MgZn2O3 in I4/mmm, tetragonal by PET-MAD-S 1.6 (machine-learned potential) -> mean lattice thermal conductivity at 300 K 13.12 W/(m K), lattice thermal conductivity across the c axis at 300 K 14.30 W/(m K), mean lattice thermal conductivity at 300 K with a single isotope of each element 13.33 W/(m K)
LiO in P-6m2, at 12 GPa by r²SCAN (remark: doubtful) -> mean lattice thermal conductivity at 300 K 17.75 W/(m K), lattice thermal conductivity along the c axis at 300 K 17.75 W/(m K), mean lattice thermal conductivity at 300 K with a single isotope of each element 17.98 W/(m K)
MgHg2Zn2Te5 in R3m by r²SCAN (remark: doubtful) -> mean lattice thermal conductivity at 300 K 1.674 W/(m K), lattice thermal conductivity along the c axis at 300 K 0.896 W/(m K), mean lattice thermal conductivity at 300 K with a single isotope of each element 1.693 W/(m K)
Al4AsSb3 in P-4m2, tetragonal, ε_[100] = -1%, uniaxial by PET-MAD-S 1.6 (machine-learned potential) -> mean lattice thermal conductivity at 300 K 32.94 W/(m K), lattice thermal conductivity across the c axis at 300 K 35.03 W/(m K), lattice thermal conductivity along the c axis at 300 K 28.77 W/(m K), mean lattice thermal conductivity at 300 K with a single isotope of each element 33.64 W/(m K)
InTe in R3m, rhombohedral by PET-OMAD-S+D3(BJ) (machine-learned potential) -> mean lattice thermal conductivity at 300 K 2.880 W/(m K), lattice thermal conductivity across the c axis at 300 K 3.395 W/(m K), lattice thermal conductivity along the c axis at 300 K 1.851 W/(m K), mean lattice thermal conductivity at 300 K with a single isotope of each element 2.906 W/(m K) [experimental value: InTe (I4/mcm): thermal conductivity 0.5 W/(m K) (300 K, lattice part, approximate), thermal conductivity 1 W/(m K) (300 K), thermal conductivity 1.2 W/(m K) (single crystal, along c, 300 K, less the electrons' part, PPMS thermal transport option)]
1T-ZrS2 by PET-OMAD-S+D3(BJ) (machine-learned potential) -> mean lattice thermal conductivity at 300 K 12.53 W/(m K), lattice thermal conductivity across the c axis at 300 K 16.40 W/(m K), lattice thermal conductivity along the c axis at 300 K 4.791 W/(m K), mean lattice thermal conductivity at 300 K with a single isotope of each element 12.85 W/(m K) [experimental value: thermal conductivity 2.22 W/(m K)]
NaS in C2/m, monoclinic by r²SCAN -> mean lattice thermal conductivity at 300 K 3.026 W/(m K), mean lattice thermal conductivity at 300 K with a single isotope of each element 3.030 W/(m K)
Al3P2As in P3m1, at 2 GPa by PET-OMat-S (machine-learned potential) -> mean lattice thermal conductivity at 300 K 47.27 W/(m K), lattice thermal conductivity across the c axis at 300 K 54.09 W/(m K), lattice thermal conductivity along the c axis at 300 K 33.63 W/(m K), mean lattice thermal conductivity at 300 K with a single isotope of each element 47.27 W/(m K)
SrMg2As2 in P-3m1, trigonal by GGA-PBEsol -> mean lattice thermal conductivity at 300 K 7.525 W/(m K), lattice thermal conductivity across the c axis at 300 K 7.644 W/(m K), lattice thermal conductivity along the c axis at 300 K 7.287 W/(m K), mean lattice thermal conductivity at 300 K with a single isotope of each element 7.611 W/(m K)
SrHfO3 in C2/m, monoclinic by PET-OMat-S (machine-learned potential) -> mean lattice thermal conductivity at 300 K 5.288 W/(m K), mean lattice thermal conductivity at 300 K with a single isotope of each element 5.299 W/(m K) [experimental value: SrHfO3 (Pnma): thermal conductivity 5.125 W/(m K) (polycrystal, 300 K)]
MgZnSSe in R3m, rhombohedral by PET-MAD-S 1.6 (machine-learned potential) -> mean lattice thermal conductivity at 300 K 18.31 W/(m K), lattice thermal conductivity across the c axis at 300 K 19.73 W/(m K), lattice thermal conductivity along the c axis at 300 K 15.48 W/(m K), mean lattice thermal conductivity at 300 K with a single isotope of each element 19.36 W/(m K)
CdSe in P4_2/mnm, tetragonal by PET-MAD-S 1.6 (machine-learned potential) -> mean lattice thermal conductivity at 300 K 2.170 W/(m K), lattice thermal conductivity across the c axis at 300 K 1.975 W/(m K), lattice thermal conductivity along the c axis at 300 K 2.561 W/(m K), mean lattice thermal conductivity at 300 K with a single isotope of each element 2.192 W/(m K) [experimental value: CdSe (P63mc): thermal conductivity 6.3 W/(m K) (300 K); CdSe (hexagonal, P63mc): thermal conductivity 6.9 W/(m K) (single crystal, along c); CdSe (hexagonal, point group 6mm, P63mc): thermal conductivity 6.2 W/(m K) (single crystal, in the basal plane, 293 K)]
α-LiIO3 by r²SCAN -> mean lattice thermal conductivity at 300 K 2.447 W/(m K), lattice thermal conductivity across the c axis at 300 K 2.385 W/(m K), lattice thermal conductivity along the c axis at 300 K 2.571 W/(m K), mean lattice thermal conductivity at 300 K with a single isotope of each element 2.452 W/(m K) [experimental value: thermal conductivity 1.27 W/(m K) (α, single crystal, in the basal plane), thermal conductivity 1.27 W/(m K) (in the basal plane, 300 K), thermal conductivity 0.65 W/(m K) (along c, 298 K)]